DFT results

crystal  space group  functional  remark  DFT+DMFT mass enhancement factor  DMFT electronic specific heat coefficient per formula unit [mJ/(mol K²)]  maximum DMFT instantaneous local moment √⟨m_z²⟩ [Bohr magnetons]  largest long-lived local moment along one axis in paramagnetic DMFT [Bohr magnetons]  charge gap of the paramagnetic DMFT solution [eV]  lab value
NbSrO₃  Pnma, No. 62  r2SCAN+DMFT at 600 K, paramagnetic  -  1.27  5.1  1.48  0.20  0.0  -
Mo₂Dy₂O₇  Fd-3m, No. 227  PBEsol+DMFT at 600 K, paramagnetic  4f moments left out; 4f levels left out  4.11  134.9  2.15  1.67  0.0  band gap 0.17 eV (single crystal, 10 K, optical conductivity)
Cu6InO8  Fm-3m  PBEsol+DMFT at 600 K, paramagnetic  -  4.68  129.8  0.89  0.54  0.0  -